Rb2RhO4 (space group C2/m)
functional: r2SCAN shifted to the HSE06 gap
computed onset energy in excess of the band gap E_g: 0.05 eV
photon energy at which the direct absorption coefficient reaches 10 μm⁻¹: 2.33 eV
absorption coefficient at 589 nm from direct transitions: 0.16 per μm
ideal solar cell efficiency η (thickness L = 0.5 μm, direct absorption): 19.9 %

Sn3Se2S4 (space group P-1)
functional: HSE06@PBE
computed direct gap E_g,dir: 1.948 eV

orthorhombic-I zirconia (space group Pbca), fluorine substitutional on oxygen, Wyckoff position 8c at (0.13, 0.71, 0.37), growth conditions giving the defect its lowest formation energy
functional: r2SCAN with HSE06 band edges
remark: further charges may be stable
formation energy at the VBM for charge state +1: -4.41 eV

La8P3NSe4 (space group R-3m)
functional: r2SCAN+rVV10
reflectance dip wavelength: 720 nm
reflectivity at the bottom of the spectral dip: 6 %

NbZrMnK5O5F6 (space group P-421m), (001) slab
functional: r2SCAN+U+rVV10
surface formation energy: 0.30 J/m^2

MoLaO4 (space group I41/amd)
functional: AM05
maximum local spin moment: 0.652 μB

Co9SmSi4 (space group I4/mcm)
functional: r²SCAN
remark: 4f moments left out
total magnetic moment per atom: 0.72 Bohr magnetons per atom
measured: saturation moment per atom = 0.1085 μB (2 K, magnetisation at 6 T)

Pt2FeSc (space group C2/m)
functional: HSE06
computed band gap E_g: 0.00 eV

MgPtIn4 (space group Cmcm)
functional: r²SCAN
hyperbolic window width: 0.00 eV
mean ε2 over 800–2500 nm (interband only, no Drude term): 59

CsRbCdFeH6 (space group P3m1)
functional: LDA
remark: doubtful: it includes the strain energy of another functional's geometry
enthalpy of formation: -0.28 eV/atom

zinc-blende AlAs (space group F-43m), Te on As's site next to interstitial H
functional: r²SCAN
remark: Te_As–H_i(+2) is lower with its parts further apart
association energy (Te(As) (q = +1) + H(i) (q = +1) -> (Te(As)-H(i)) (q = +2), energy released on pairing): -0.47 eV

Nb2VAlO8 (space group Cm)
functional: PET-OMat-S (machine-learned potential)
G_VRH: 64.04 GPa
Hill Young's modulus E_H: 169.9 GPa
highest Gamma-point phonon wavenumber of the calculated cell: 887.1 cm-1
mixing enthalpy with respect to C2/m AlNbO4 and C2/m VNbO4: 9.779 meV/atom
ν_VRH: 0.327
polycrystalline longitudinal sound velocity: 7.676 km s⁻¹

NaCa2LaS4 (space group P2/m)
functional: r²SCAN
atomic volume: 24.1 Å³ per atom

Zn3MnS4 (space group P3m1)
functional: HSE06
computed band gap E_g: 3.40 eV

AuPd2F6 (space group C2/m)
functional: r2SCAN+rVV10 shifted to the HSE06 gap
n(589 nm) at 40° from c: 2.22
refractive index for 589 nm light polarised parallel to the b-axis: 2.99
principal refractive index at 589 nm (48° from a): 3.29

Zn2RbF6 (space group P-31m)
functional: r²SCAN
absorptive part of the interband relative permittivity at 3 eV: 0.04
absorptive part of the interband relative permittivity at 5 eV: 0.01

Zr2Se (space group P-3m1)
functional: PBEsol
remark: without LO-TO splitting
maximum zone-center phonon frequency (no LO-TO splitting): 239 cm-1

MnAgLi2Br6 (space group P1)
functional: r2SCAN+U+rVV10
computed band gap E_g: 0.00 eV

In4Ga3AlAs8 (space group P-4m2)
functional: r²SCAN
effective mass of electrons: 0.04 m0

In2ZnNF5 (space group Pmn21)
functional: G₀W₀@r2SCAN
onset of fast hole impact ionization (II) in one-shot GW: 12.3 eV
hot-electron lifetime 15 eV above the conduction band edge (G0W0): 2.33 fs
computed G0W0 band gap used for the impact ionization rates: 2.44 eV

Ga2Ag3Mg4 (space group C2/m)
functional: r²SCAN
C_abs/V of a small sphere in water (400–700 nm): 10 μm²/μm³
C_abs/V of a small sphere in water (700–1350 nm): 2.4 μm²/μm³

CdNiMgLa (space group Cmc21)
functional: r²SCAN
unscreened Drude plasma energy: 3.35 eV
minimum unscreened ħω_p over polarizations: 2.51 eV
ħω of the lowest plasmon: 11.89 eV
solar absorptance of an opaque sample: 42 %
luminous transmittance of a 10 nm thick film: 19 %
hyperbolic window width: 0.00 eV

americium dibromide (AmBr2) (space group Pnma)
functional: r2SCAN+rVV10
energy above the convex hull: 15 meV/atom
cohesive energy per atom: 3.93 eV/atom
volumetric mass density: 6.88 g/cm^3
heat of formation with spin-orbit effects included: -1.987 eV/atom
measured: AmBr2 (SrBr2 type, P4/n): density = 7 g/cm³

MnY6Si2S14 (space group P3)
functional: r²SCAN
Si–S nearest-neighbor distance: 2.09 Å
Mn–S nearest-neighbor distance: 2.55 Å
Y–S nearest-neighbor distance: 2.74 Å

PtRh2In6 (space group P-3m1)
functional: PBEsol+DMFT
largest screened d-shell local moment in the paramagnetic phase: 0.041 μB
max. instantaneous d moment: 1.108 μB
quasiparticle mass renormalization: 1.051

LiGeSbSe3 (space group P3m1), (11-20) surface, atoms: as cut
functional: r2SCAN+rVV10
surface ionisation energy I at the semilocal level: 4.85 eV
surface electron affinity (semilocal DFT): 4.07 eV

MoKCs2Cl6 (space group Fm-3m)
functional: r2SCAN+U+rVV10
cesium electric field gradient (V_zz): 0.00 ×10²¹ V/m²
potassium electric field gradient (V_zz): 0.00 ×10²¹ V/m²
molybdenum electric field gradient (V_zz): 0.00 ×10²¹ V/m²
chlorine electric field gradient (V_zz): 9.80 ×10²¹ V/m²
quadrupole asymmetry parameter for chlorine: 0.00
absolute value of the nuclear quadrupole coupling constant of chlorine: 19.4 MHz

ScCa2LiSe4 (space group P2/m)
functional: HSE06
computed band gap E_g: 1.81 eV

GaBP2 (space group P-4m2)
functional: PBEsol
θ_D from the mean sound velocity: 618.2 K

HoKRb2F6 (space group P21/c)
functional: r²SCAN
rigidity modulus: 13.3 GPa
modulus of elasticity: 35.5 GPa
Poisson's ratio: 0.33
volumetric mass density: 4.14 g/cm^3
modulus of hydrostatic compression: 34.9 GPa
elastic anisotropy index Aᵁ: 0.45

PbSr2 (space group Pnma), electron carriers
functional: HSE06 with spin–orbit coupling
maximum PF/τ at 600 K with a Seebeck coefficient of at least 100 μV/K in magnitude: 27 ×10¹⁰ W/(m K² s)

Al12Pt7Ca2 (space group P-6)
functional: r²SCAN
bulk modulus B: 129 GPa